With r2SCAN, we obtain for a defect pair of a F-for-O substitution and a Mg-for-Al substitution (F_O–Mg_Al) in theta-alumina a metastable (1−/2−) defect level above the top of the valence band of 5.33 eV.
Calculations on AlScV (Imma) with r2SCAN yield a K_0 of 92 GPa.
Calculations on O3PrRh (Pnma) (at 600 K) with r2SCAN yield a κ_lat of 3.5 W m-1 K-1, a lattice thermal conductivity without isotope scattering of 3.5 W m-1 K-1, a κ_lat (grain size 100 nm) of 2.9 W m-1 K-1, a lattice thermal diffusivity of 1.1 mm²/s, a volumetric heat capacity at constant volume of 3.14 MJ/(m³ K) and an anharmonic phonon linewidth as a percentage of phonon frequency (weighted by heat capacity) of 4.2.
Calculations on Co3Y2 (Cmce) with r2SCAN yield an Y 4d PDOS at E_F (states/eV/Y atom) of 0.55 and a Co 3d PDOS at E_F (states/eV/Co atom) of 0.59.
With r²SCAN+U, we obtain for CrFeIrO6 (P-31c) (at 300 K) a κ_L along a in a single 100 nm grain of 4.2 W m-1 K-1, a lattice thermal conductivity κ_L of an individual 100 nm crystallite along the b axis of 4.2 W m-1 K-1 and an intragranular κ_lat along the c axis (grain size 100 nm) of 4.3 W m-1 K-1.
Calculations on CoCu4S7Si2 (C2) with r2SCAN (remark: not the ground state) yield a heat of formation of -0.6 eV/atom.
With r2SCAN, we obtain for MoNi3P2 (Pmc21) a CIE 1976 lightness of 76, a CIE a* of 1, a b* of 1 and a CIELAB chroma C* of 2.
With r²SCAN+rVV10, we obtain for the corundum-type Ga2O3(01−12)–Pd(001) interface an equilibrium interface separation d_eq of 1.94 Å.
Calculations on crystalline Ta3ZrN4 on a-Al2O3 with r²SCAN with HSE06 band edges (remark: a learned potential made the glass; doubtful) yield a Schottky barrier Φ_p of 4.056 eV.
With r²SCAN+rVV10, we obtain for Sr2GeTe4 (Ama2) a VB1–VB2 splitting of 0.00 eV.
With revPBE, we obtain for AlB2-type scandium diboride a K_0 of 184 GPa. In experiments on it, the bulk modulus is 196 GPa (powder, high-pressure X-ray diffraction).
With r²SCAN+rVV10, we obtain for Cl2Na5NbS4 (Amm2) a m_e* (DOS) of 2.0 mₑ, an effective density of states at the conduction band edge at 300 K of 7.1e+19 per cm³, an E_CB2 − E_CB1 of 0.00 eV, a valence-band hole effective mass of 1.4 mₑ, an effective hole mass for density of states calculations of 2.8 mₑ and an effective valence band density of states (300 K) of 1.2e+20 per cm³.